Crystal  Space group  Case  expt.  Theory  Remark  Result
Fe4CoRh  C2/m  -  -  DFT (r2SCAN)  -  elastic constant C11 290 GPa; elastic constant C12 154 GPa; elastic constant C13 134 GPa; elastic constant C22 282 GPa; elastic constant C23 159 GPa; elastic constant C33 294 GPa
As2CoLa  C2/m, No. 12  Fe incorporated on the Co sublattice, 1/8 substitution  -  PBEsol+DMFT  -  max. long-lived d moment (PM state) 1.425 Bohr magnetons; max. d-shell μ_inst 2.193 Bohr magnetons
Ag3Cu4Rh  P2/m, No. 10  biaxially strained by +1.6% in the (001) plane  -  hybrid DFT (HSE06)  -  electronic DOS in a window of about ±0.2 eV centered on the Fermi energy 0.359 states/eV per atom
eulytine-type bismuth germanate  -  -  volume = 15.22 Å³/atom (diffraction)  MS2  -  atomic volume 15.3 Å³/atom
MoO3Y  Pnma, No. 62  -  -  DFT (r2SCAN)  -  maximum altermagnetic splitting ΔE_max 0.11 eV; mean altermagnetic band splitting 0.015 eV; E(lowest non-altermagnetic order) − E(lowest altermagnetic order) 11.8 meV per magnetic atom
C6H5F  P4_32_12, No. 96  -  -  r2SCAN+rVV10  -  E_above_hull 192 meV per atom; cohesive energy of the solid 5.10 eV atom⁻¹; crystal density 1.41 g/cm³
Li3LuSb2  P-3m1, No. 164  -  -  r2SCAN shifted to the HSE06 gap  -  long-wavelength limit of the optical refractive index n∞ 3.50; high-frequency dielectric constant 12.2; refractive index at a wavelength of 589 nm 5.27; optical anisotropy Δn in the long-wavelength limit 0.036; birefringence Δn at 589 nm 2.250; direct absorption edge (α = 1 μm⁻¹) 1.51 eV
ClNbO8Pb2Se2  P2_1, No. 4  Cl-site vacancy, defect formation energy minimized over growth conditions  -  r2SCAN with HSE06 band edges  further charges may be stable  formation energy (charge +1, Fermi level at VBM) -1.46 eV